triclinic Fe(SO4)F [P-1]
functional: r²SCAN+U
Néel transition temperature: 104 K
T_MF: 205 K
Θ_CW: -230 K
bandwidth of the spin-wave dispersion: 22 meV
spin-wave velocity v_sw (maximum): 11 km s⁻¹
magnon velocity (minimum): 3.6 km s⁻¹
measured: Fe(SO4)F (C2/c): Néel temperature 100 K (by magnetic susceptibility), Curie-Weiss temperature -194 K (fitted from 200 to 300 K, from the magnetic susceptibility, on a powder)

monoclinic SrCoAs2O7 [P2_1/c]
functional: r²SCAN+U
Néel transition temperature: 3.4 K
T_MF: 5.4 K
Θ_CW: -1.2 K
bandwidth of the spin-wave dispersion: 1.3 meV
spin-wave velocity v_sw (maximum): 0.39 km s⁻¹
magnon velocity (minimum): 0.18 km s⁻¹

bandylite (Cu[B(OH)4]Cl)
functional: r²SCAN+U
Néel transition temperature: 12 K
T_MF: 23 K
Θ_CW: -24 K
bandwidth of the spin-wave dispersion: 12 meV
spin-wave velocity v_sw (maximum): 7.6 km s⁻¹
magnon velocity (minimum): 1.2 km s⁻¹

tetragonal CaCoN [P4/mmm]
functional: r²SCAN
Néel transition temperature: 596 K
T_MF: 1350 K
Θ_CW: -701 K
bandwidth of the spin-wave dispersion: 580 meV
spin-wave velocity v_sw (maximum): 290 km s⁻¹
magnon velocity (minimum): 55 km s⁻¹

triclinic Li2MnV(PO4)2F2 [P-1]
functional: r²SCAN+U
Néel transition temperature: 24 K
T_MF: 41 K
Θ_CW: 12 K
bandwidth of the spin-wave dispersion: 13 meV
spin-wave velocity v_sw (maximum): 2.7 km s⁻¹
magnon velocity (minimum): 0.50 km s⁻¹

monoclinic TlCrMoF6 [C2/c]
functional: r²SCAN+U
Néel transition temperature: 18 K
T_MF: 61 K
Θ_CW: 41 K
bandwidth of the spin-wave dispersion: 17 meV
spin-wave velocity v_sw (maximum): 1.4 km s⁻¹

monoclinic Sc2Fe [C2/m]
functional: r²SCAN
Néel transition temperature: 653 K
T_MF: 1270 K
Θ_CW: 1060 K
bandwidth of the spin-wave dispersion: 477 meV

monoclinic La2CuPdO6 [P2_1/c]
functional: r²SCAN+U
Néel transition temperature: 29 K
T_MF: 44 K
Θ_CW: -32 K
bandwidth of the spin-wave dispersion: 25 meV
spin-wave velocity v_sw (maximum): 16 km s⁻¹
magnon velocity (minimum): 4.9 km s⁻¹